First-principles data

Nb2Ir2In in P4/mbm, no. 127 by r2SCAN meta-GGA → ε_1 at 633 nm 7.4, imaginary part of the relative permittivity at 633 nm 31
Sc2Pt2GaAl3 in Cm, no. 8 by r2SCAN meta-GGA → unscreened free-carrier plasma energy ħω_p 4.03 eV, lowest bare plasma energy over all polarisations 3.02 eV, lowest plasmon frequency 15.94 eV, plasmonic quality factor −ε_1/ε_2 at 633 nm 0.14, solar-weighted absorptance of an optically thick sample 44 %, luminous transmittance of a 10 nm thick film 25 %
CaMg14Zr in P4/mmm, no. 123 by r2SCAN meta-GGA → width of the hyperbolic frequency range 0.00 eV, mean ε2 over 800–2500 nm (interband only, no Drude term) 66
zinc-blende CdSe in F-43m, no. 216 by r2SCAN+rVV10 → formation energy from the elements -0.73 eV per atom [measured: CdSe (P63mc): formation enthalpy = -140 kJ/mol, or -0.75 eV/atom (298 K, thermochemical tables)]
La4RuZn in F-43m, no. 216 by r2SCAN meta-GGA → ω_p 1.56 eV, square root of the mean-square Fermi velocity 1.58 ×10⁵ m/s, figure of merit ρ_0λ 34.1 ×10⁻¹⁶ Ω m²
Na2BrCl in R-3m, no. 166 by r2SCAN meta-GGA → m_e* 0.38 m_0
Ba2Cu(AsO4)2 in C2/m, no. 12, at a temperature of 600 K by r2SCAN meta-GGA → lattice thermal conductivity 1.3 W/(m K), k_L (no isotope scattering) 1.3 W/(m K), phonon thermal conductivity for a grain size of 100 nm 1.1 W/(m K), thermal diffusivity due to phonons 0.57 mm²/s, C_V per unit volume 2.21 MJ/(m³ K), mode-heat-capacity-weighted average anharmonic linewidth as a percentage of frequency 7.0
K3Na3GeI8 in R-3m by r2SCAN+rVV10 → V/N 39.0 Å3/atom
Ba2CrTaO6 in P63/mmc, at 600 K by r2SCAN+U → lattice thermal conductivity 3.1 W/(m K), k_L (no isotope scattering) 3.1 W/(m K), phonon thermal conductivity for a grain size of 100 nm 2.5 W/(m K), thermal diffusivity due to phonons 1.1 mm²/s, C_V per unit volume 2.88 MJ/(m³ K), mode-heat-capacity-weighted average anharmonic linewidth as a percentage of frequency 3.0
CoNiPdPt in I-4m2 by r2SCAN meta-GGA → reflectance at 450 nm 68 %, reflectance at 550 nm 70 %, reflectance at 633 nm 68 %, reflectance at 650 nm 68 %
Ga2Te2Se in Cc, holes by r2SCAN + spin-orbit coupling → absolute Seebeck coefficient S(T = 300 K) at doping level N = 1e+18 cm⁻³ 414 μV/K, absolute Seebeck coefficient S(T = 300 K) at doping level N = 1e+19 cm⁻³ 230 μV/K, absolute Seebeck coefficient S(T = 300 K) at doping level N = 1e+20 cm⁻³ 104 μV/K, absolute Seebeck coefficient S(T = 300 K) at doping level N = 1e+21 cm⁻³ 39 μV/K
Ba3AlF9 in Pnma, no. 62, Ba_i center, growth conditions giving the lowest defect formation energy by r2SCAN with HSE06 band edges → formation energy at the VBM for charge state +2 -8.61 eV
antimony occupying the germanium site at the interface of GeO2 grown on (111)-oriented germanium, 1.79 x 10^14 cm^-2 by HSE06 hybrid DFT (remark: another sort of site lies lower; energies inside the oxide are probably several eV too high; an idealized interface; this method failed its lab check) → energy change on moving the impurity from the main interface site to a substitutional site in the germanium interior 0.08 eV, energy change on moving the impurity from the main interface site to a substitutional site in the third atomic layer of Ge 0.00 eV, ΔE_site (O-substitutional, at interface, main interface site = 0) -0.20 eV, E_rel (Ge site, GeO2 interior, main interface site = 0) 1.33 eV
Zn2SeS(100) in Pna2_1, no. 33 by r2SCAN meta-GGA → surface energy 0.43 J m⁻²
amorphous Fe62Co28Zr10 by r2SCAN meta-GGA (remark: a learned potential made the glass) → mass density (ρ) 7.845 g/cm3, formation energy 0.027 eV per atom
Hf4NiAl in P4/mcc, no. 124, V_Hf[0] center, 24 atoms per supercell by r2SCAN+rVV10 → D(E) averaged from about 0.4 eV below to about 0.4 eV above E_F 0.964 states/eV per atom
Zr3Ni2PtAl3 in P-62m, no. 189 by r2SCAN meta-GGA → Ni quadrupolar coupling constant C_Q (absolute value) 9.33 MHz, highest Ni NQR frequency 4.67 MHz, EFG V_zz (Al) -0.58 ×10²¹ V/m², asymmetry parameter of the electric field gradient at Al 0.51, Al quadrupolar coupling constant C_Q (absolute value) 2.04 MHz, highest Al NQR frequency 0.585 MHz
KPdPaS3 in Cmcm, no. 63 by r2SCAN meta-GGA → Pugh's ductility index (B/G) 1.68, longitudinal acoustic velocity 3.64 km/s, shear-wave speed c_s 2.09 km/s, Debye-averaged speed of sound 2.32 km/s, Debye characteristic temperature 241 K, minimum lattice contribution to the thermal conductivity 0.53 W/(m K)
CuBrCl3 in P-1, no. 2 by r2SCAN+rVV10 → ε_1 at 633 nm 2.3, imaginary part of the relative permittivity at 633 nm 4.2
Na2MgPuS4 in P2/m, no. 10 by r2SCAN meta-GGA → E_hull 20 meV per atom, cohesive energy (E_coh) 4.04 eV per atom, calculated density 4.27 g/cm3, SOC-corrected formation energy -1.678 eV per atom
N40O20Si40 glass, Ti_Si center by HSE06 hybrid DFT (remark: this method missed its lab check in oxides; a learned potential made the glass; only 2 of 6 sites gave a value) → standard deviation of the vertical -1 → -2 trap level above the valence band edge, taken over sites 0.02 eV
CdZnTe2 in I-42d, no. 122 by r2SCAN meta-GGA → calculated band-gap energy 1.39 eV
C12H13N3O6 in P2_1, no. 4 by r2SCAN+rVV10 shifted to the HSE06 gap → long-wavelength refractive index 1.78, electronic contribution to the dielectric constant 3.17, refractive index at 589 nm 1.86, long-wavelength birefringence 0.215, 589 nm birefringence 0.305, Abbe value 10
wurtzite CdTe(11-20), CdTe-terminated, with CdTe beneath by r2SCAN+rVV10 → calculated E_g(surface) 1.23 eV
NbW2 in P-3m1 by r2SCAN meta-GGA → unscreened free-carrier plasma energy ħω_p 7.53 eV, lowest bare plasma energy over all polarisations 7.46 eV, lowest plasmon frequency 14.99 eV, plasmonic quality factor −ε_1/ε_2 at 633 nm 0.17, solar-weighted absorptance of an optically thick sample 35 %, luminous transmittance of a 10 nm thick film 20 %
TiO2-Nb2O5-Ta2O5 glass (molar ratio 67.5:21.2:11.3) by r2SCAN+rVV10 (remark: a learned potential made the glass) → mass density (ρ) 4.867 g/cm3, E-modulus 103.218 GPa, mean cation coordination number 5.642, average bond length 1.949 Å, formation energy -3.087 eV per atom
Ca2Cu2Ga(101) in Immm, no. 71, Ca-terminated, with Ga beneath by r2SCAN meta-GGA → vacuum work function 2.79 eV
Zr2Nb2CN3 in Cmmm, no. 65 by GGA-PBEsol → B_0 280 GPa
GaAl4Sb5 in Imm2, no. 44, conduction-band electrons by r2SCAN + spin-orbit coupling → absolute Seebeck coefficient S(T = 300 K) at doping level N = 1e+18 cm⁻³ -452 μV/K, absolute Seebeck coefficient S(T = 300 K) at doping level N = 1e+19 cm⁻³ -267 μV/K, absolute Seebeck coefficient S(T = 300 K) at doping level N = 1e+20 cm⁻³ -123 μV/K, absolute Seebeck coefficient S(T = 300 K) at doping level N = 1e+21 cm⁻³ -49 μV/K
Fe5Ni5Cu2 in C2/m, no. 12 by r2SCAN meta-GGA → magnetization M 1.50 μB per atom
Li3Mg2NpS6 in C2/m, no. 12, 237Np Mössbauer parameters by r2SCAN meta-GGA → Np IS vs. NpAl2 -22 mm/s
K3SmNb2O8 in P-3m1, no. 164 by r2SCAN shifted to the HSE06 gap → long-wavelength refractive index 1.77, electronic contribution to the dielectric constant 3.14, refractive index at 589 nm 1.80, long-wavelength birefringence 0.073, 589 nm birefringence 0.077, Abbe value 39